Calculated properties

formula	space group	system	method	remark	result	measured
Mg₆AuAg	I4/mmm	-	HSE	-	frequency of the lowest Γ-point optical mode (negative values denote imaginary frequencies) 44.58 cm⁻¹	-
Tl₃AsSe₃	P2₁3	temperature: 600, bands: hse06, carriers: holes, doping: 19	strained cells' levels (r2SCAN, without spin-orbit coupling)	-	deformation potential constant for holes 1.4 eV	-
Tl₃VSe₄	I4̄3m	thallium monovacancy, Δμ at the growth limit of lowest defect ΔH_f	r2SCAN+rVV10 with HSE06 band edges	further charges may be stable	formation energy for E_F in the middle of the band gap 0.36 eV	-
Pd8Sn	I4/mmm	(110) surface, 5.9 Å film	vdW-DF-C09	-	WF 5.04 eV	-
Ti₅Ta₅Ge₆	Amm2	-	r²SCAN	-	unscreened intraband plasma energy 2.57 eV; lowest of the three principal unscreened plasma energies 1.61 eV; lowest plasmon excitation energy 19.78 eV; percentage of solar radiation absorbed by an opaque slab 46 %; light transmittance τ_v of a 10 nm layer 21 %; bandwidth of hyperbolic dispersion 0.00 eV	-
Bi₄Se₅S	C2/m	-	r2SCAN and r2SCAN+rVV10	has imaginary modes	clamped-ion dielectric permittivity ε(∞) 17.5; optical index n 4.18; refractive index anisotropy (Δn) 0.948; normal-incidence reflectivity from ε_∞ 0.377; electronic contribution to the polarizability 60.0 Å³ per formula unit; highest longitudinal-optic (LO) polar mode frequency 215 cm⁻¹	-
TlScW2O8	C2/c	-	r²SCAN	-	energy above hull (E_hull) 0.0 meV atom⁻¹; cohesive energy per atom 6.25 eV/atom; D_calc 8.16 g/cm3; energy of formation including the spin-orbit interaction -2.490 eV/atom	-
tetragonal Mo₂B(001) grown on fcc Cu(100)	-	-	r2SCAN+rVV10	-	interfacial work of separation 4.63 J/m2; shortest film–substrate distance 2.20 Å; ΔΦ (film relative to the substrate) 0.300 eV	-
OsRuFe2P8	C2/m	-	r²SCAN	-	frequency of the lowest Γ-point optical mode (negative values denote imaginary frequencies) 129.2 cm⁻¹	-
Ti2Co3Sn2	R3m	-	r²SCAN	-	lattice constant a 4.230 Å; lattice constant c 20.52 Å	-
ZnMnO₃	R3c	-	r²SCAN	-	D_calc 5.93 g/cm3; formation energy ΔE_cp relative to the most competing phases 82 meV atom⁻¹; cohesive energy per atom 4.46 eV/atom	-
SrGe₅(P₂Se₆)₃	Pc	-	r2SCAN, on the structure from r2SCAN+rVV10, of the electrons alone, at long wavelengths	-	refractive index n (r2SCAN) 2.827; r2SCAN birefringence 0.245	-
LiYbAs	Pnma	-	r²SCAN	-	Yb 5d contribution to N(E_F) in states per eV per Yb atom 0.035; Yb 4f contribution to N(E_F) in states per eV per Yb atom 0.51; As 4s contribution to N(E_F) in states per eV per As atom 0.001; As 4p contribution to N(E_F) in states per eV per As atom 0.015	-
Li₂C₂O₄	P2₁/c	valence-band holes	r2SCAN + SOC	-	max. power factor/τ (T = 300 K) 30 ×10¹⁰ W/(m K² s); max. power factor/τ (T = 600 K) 31 ×10¹⁰ W/(m K² s); max. power factor/τ (T = 900 K) 28 ×10¹⁰ W/(m K² s)	-
In₂Ga₂Sn	C2/m	-	r²SCAN	-	shortest Ga–Ga bond length 2.74 Å; nearest-neighbour bond length d(In–Ga) 3.01 Å; nearest-neighbour bond length d(In–Sn) 3.22 Å	-
La₃Pd₅	Cmcm	-	r²SCAN	-	phonon-limited electrical resistivity at 300 K in the lowest-resistivity direction 62.87 μΩ-cm; resistivity anisotropy ρ_max/ρ_min 1.07; phonon-limited resistivity at 77 K from the Ziman formula (r2SCAN) 14.75 μΩ-cm; phonon-limited (1/ρ)(dρ/dT) at T = 300 K from r2SCAN 0.339 % per K; electron transport lifetime τ_tr at 300 K (Drude model, r2SCAN) 9.5 fs; unscreened plasma frequency ω_p from the r²SCAN functional 2.83 eV	-
CsNi₁₂Ge₄Te₈	P6̄m2	-	r2SCAN+rVV10	-	area-averaged γ of the equilibrium crystal shape (ECS) 0.34 J/m2; percentage of total facet area from the dominant form in the equilibrium morphology 57 %; flatness of the Wulff construction 3.95; particle elongation (Gibbs–Wulff construction) 1; sphericity of the Wulff shape 0.71; energy of formation of a 5 nm nanocrystal -0.202 eV/atom	-
NpMgPd₆	P4/mmm	-	r²SCAN	-	Np 6d contribution to N(E_F) in states per eV per Np atom 0.44; Np 5f contribution to N(E_F) in states per eV per Np atom 0.33; Pd 4d contribution to N(E_F) in states per eV per Pd atom 0.33	-
La₆PdAl₂	P6̄2m	-	r²SCAN	-	net magnetization 0.00 μB/atom	-
La₂PtO₄	Cmce	at a temperature of 300 K	r²SCAN	-	median speed of heat-carrying phonons along the highest-κ direction 2.1 km s⁻¹; median lifetime of phonons carrying heat along the best-conducting direction 9.9 ps	-
CrB-type ScSi	-	-	PET-OMATPES (a learned potential that was trained on r2SCAN), at its own relaxed structure and not DFT's	-	cell volume per atom 18.1 Å^3/atom	-
Cs₃Tl₃PbCl₈	R3̄m	-	r2SCAN+rVV10	-	average net Bader charge per Cs atom 0.86 e; average net Bader charge per Tl atom 0.74 e; average net Bader charge per Pb atom 1.31 e; average net Bader charge per Cl atom -0.76 e	-
monoclinic ZnAs₂	-	lead dopant on a zinc site (site 2 of 2), 1 in every 8 substituted	GGA-PBEsol	-	substitution energy E_sub 1.47 eV	-
zinc-blende GaN	-	-	GGA-PBEsol	-	cell volume per atom 11.4 Å^3/atom	GaN (P63mc): volume = 11.52 Å³/atom (diffraction)
TiPtAl2	P4/mmm	-	r²SCAN	-	ΔE_f -0.76 eV/atom	-
YbTaO4	P2/c	-	r²SCAN	-	V_zz at the Ta nucleus -29.4 ×10²¹ V/m²; EFG asymmetry (Ta) 0.22; absolute value of the nuclear quadrupole coupling constant of tantalum 2255 MHz; position of the highest-frequency peak in the tantalum NQR spectrum 481 MHz	-
Sn4SO2Se3Te2	Pm	-	rev-vdW-DF2	-	cell volume per atom 26.1 Å^3/atom	-
LaC₉	P3̄m1	-	r2SCAN+D4	-	cell volume per atom 10.4 Å^3/atom	-
Sr₂CuZn₄Ga₃	P4̄m2	-	r²SCAN	-	L* value 83; CIELAB a* -6; b* value 7; C* (CIELAB color) 9	-
Hf₂ZrPd₄P₄	Pm	-	r²SCAN	-	plasma frequency ω_p 1.13 eV; root mean square (RMS) electron velocity on the Fermi surface 2.86 ×10⁵ m/s; resistivity–mean free path product (ρλ) 120 ×10⁻¹⁶ Ω m²; smallest intraband plasma frequency 0.91 eV; ω_p,max 1.33 eV; ρ × λ (best axis) 98.5 ×10⁻¹⁶ Ω m²	-
low quartz (SiO₂)	-	copper–gallium complex (Cuᵢ–Ga_Si)	HSE	shallow levels aren't counted	highest stable charge state 1 e	-
SnGeSiO₆	P312	-	r²SCAN	-	first-order pressure coefficient of the electronic gap 58.7 meV/GPa; theoretical derivative of the band gap with respect to ln V -14.4 eV; theoretical direct-gap volume deformation potential a_V -14.0 eV; K 245 GPa	-